[r²SCAN with HSE06 band edges] SrGa2O4 in P21, no. 4, N replacing O (NO), under growth conditions most conducive to the defect, on the 2a site at (0.43, 0.17, 0.26): formation energy with Fermi level at valence band top (charge +1) = 1.41 eV, formation energy with Fermi level at valence band top (charge 0) = 2.47 eV, formation energy with Fermi level at valence band top (charge -1) = 5.17 eV
[DFT-r2SCAN] Y4Ni2InSn4 in C2/m, no. 12: states at the Fermi level per eV per atom of its element (Y 4d) = 0.49, states at the Fermi level per eV per atom of its element (Ni 3d) = 0.47, states at the Fermi level per eV per atom of its element (In 5s) = 0.031, states at the Fermi level per eV per atom of its element (In 5p) = 0.19, states at the Fermi level per eV per atom of its element (Sn 5s) = 0.013, states at the Fermi level per eV per atom of its element (Sn 5p) = 0.21
[DFT-r2SCAN] Rh4GeSb3 in Pm, no. 6: mean interband ε2 from 800 to 2500 nm = 17
[DFT-PBEsol] NbFe2In in Fm-3m, no. 225, ε_biax = -1% in the (110) plane: volume = 14 Å³ per atom
[HISS] CaAu2Ge2 in I4/mmm: lowest optical phonon at the zone centre (negative if imaginary) = 30.46 cm⁻¹
[DFT-r2SCAN] Y2Re3Ir in R-3m, no. 166: shear modulus = 60 GPa, Young's modulus = 163 GPa
[DFT-r2SCAN] SrTiGe2O7 in C2, no. 5, 600 K: lattice thermal conductivity = 2.1 W/(m K), isotopically pure lattice thermal conductivity = 2.1 W/(m K), lattice thermal conductivity in 100 nm grains = 1.9 W/(m K), lattice thermal diffusivity = 0.71 mm²/s, isochoric heat capacity = 2.95 MJ/(m³ K), heat capacity weighted anharmonic linewidth percent of frequency = 5.7
[r²SCAN+D3(BJ)] HgBe4STe4 in R3m, no. 160: hole mass (harmonic mean over directions) = 0.366 m_e
[DFT-r2SCAN] La2Pt6Sb in C2/m, no. 12 (remark: metallic, and in good metals electrons carry most of the heat): bulk over shear modulus = 3.40, longitudinal sound speed = 3.80 km/s, transverse sound speed = 1.75 km/s, mean sound speed = 1.97 km/s, Debye temperature = 216 K, minimum lattice thermal conductivity = 0.55 W/(m K)
[DFT-r2SCAN] HfZrTiAl in I-4m2, no. 119: calculated band gap = 0.0 eV
[DFT-r2SCAN] BaMg in Pm-3m, no. 221: nearest neighbours (Ba–Mg) = 3.79 Å
[DFT-r2SCAN] HfRh2Cu in P4/mmm, no. 123: volume = 15 Å³ per atom
[r²SCAN+rVV10] TbCu2In in Fm-3m, no. 225, (211) face: surface energy = 1.6 J/m²
[r²SCAN+rVV10] CdI2-type MgI2 in P-3m1, no. 164: mean electron mass = 0.52 electron masses
[DFT-r2SCAN] Na3CuTi3S8 in R-3m, no. 166: net moment = 0.0 μB per atom
[DFT-r2SCAN] SrLa2Mg3 in P4/mmm, no. 123: shear modulus = 17.8 GPa, Young's modulus = 44.2 GPa, Poisson ratio = 0.24, density = 3.64 g/cm³, hydrostatic bulk modulus = 28.7 GPa, universal anisotropy index = 2.3
[r²SCAN with HSE06 band edges] Li3SbO4 in P2/c, no. 13, Si replacing Sb (SiSb), under the most favorable growth conditions for the defect: formation energy with Fermi level at valence band top (charge 0) = 2.45 eV, formation energy with Fermi level at valence band top (charge -1) = 4.15 eV
[r²SCAN+rVV10] NpOBr4 in I4/m, no. 87: hole mass (in the ab plane) = 2.9 m_e, hole mass (along c) = 1.3 m_e
[r²SCAN + SOC] WP2 in Cmc21 (remark: The undoped crystal's own electrons and holes change the coefficient by 10 μV/K or more up to 10²¹ per cm³ at 300 K, up to 10²¹ at 600 K and up to 10²¹ at 900 K, and the second set's often at heavier doping and lower temperature too. Those values hang on the overlap, and on giving electrons and holes the same relaxation time. r2SCAN can close a real gap. HSE06 gives these bands no gap): undoped conductivity over relaxation time (a, 300 K) = 120 ×10¹⁸ per Ω m s, undoped conductivity over relaxation time (a, 600 K) = 120 ×10¹⁸ per Ω m s, undoped conductivity over relaxation time (a, 900 K) = 120 ×10¹⁸ per Ω m s, undoped conductivity over relaxation time (b, 300 K) = 81 ×10¹⁸ per Ω m s, undoped conductivity over relaxation time (b, 600 K) = 82 ×10¹⁸ per Ω m s, undoped conductivity over relaxation time (b, 900 K) = 83 ×10¹⁸ per Ω m s
[DFT-r2SCAN] AgPtTeO6 in C2/c, no. 15, 300 K: median speed (heat carriers along the worst direction) = 1.2 km/s, median lifetime (heat carriers along the worst direction) = 20 ps
[HSE12s] SrIrZn2 in R3m, -3% biaxial strain in the (0001) plane: lowest optical phonon at the zone centre (negative if imaginary) = 67.51 cm⁻¹
[r²SCAN+rVV10] Cs3Sr2UTe6 in C2/m: rms displacement along one axis at 0 K (Cs) = 0.051 Å, rms displacement along one axis at 0 K (Sr) = 0.047 Å, rms displacement along one axis at 0 K (U) = 0.032 Å, rms displacement along one axis at 0 K (Te) = 0.043 Å
[r²SCAN+rVV10] C5H14N2O7Se2V in P21, no. 4: nearest neighbours (N–H) = 1.05 Å, nearest neighbours (H–C) = 1.09 Å, nearest neighbours (H–O) = 1.59 Å, nearest neighbours (V–O) = 1.60 Å, nearest neighbours (O–Se) = 1.68 Å
[DFT-PBEsol] Zr2SbS in R3m, no. 160: bulk modulus = 125 GPa
[r²SCAN+rVV10 with HSE06 band edges] SiC(110) (F-43m)/BiI3(01-12) (R-3) heterojunction: valence offset (film less substrate) = -0.41 eV
[DFT-r2SCAN] cubic antiperovskite Ba3SnO: lattice constant a = 5.465 Å, density = 5.563 g/cm³, mean distance to the nearest neighbour = 2.959 Å, mean distance from Ba to its 2 nearest neighbours = 2.732 Å [expt.: a = 5.448 Å (diffraction)]
[DFT-r2SCAN] MnZr2Se4 in C2/m, (100) surface, ending in half a plane of Mn over 2 Se: tensile surface stress averaged over directions = -0.5 N/m
[HISS+SOC] HfNiCuIn in F-43m, no. 216, ε_biax = -1% in the (001) plane: calculated band gap = 0.0 eV
[r²SCAN+rVV10] WC(10-10) (P-6m2)/Ni3P(110) (I-4) stack: work of separation = 3.39 J/m², shortest distance across = 1.89 Å, contact potential = 0.717 eV
[r²SCAN+rVV10] SnZnSeTe in P63mc, no. 186: calculated band gap = 0.7 eV
[DFT-HSE06] Ba6Au3Sb2As in C2/m, no. 12, atomic ordering with C2/m symmetry: volume = 34 Å³ per atom
[DFT-r2SCAN] Ac2PuN4 in I4/mmm, no. 139: electrons per atom (filled shells, Pu 5f) = 5.0, band centre from the Fermi level (filled shells, Pu 5f) = -2.09 eV, electrons per atom (filled shells, N 2p) = 3.7, band centre from the Fermi level (filled shells, N 2p) = -2.82 eV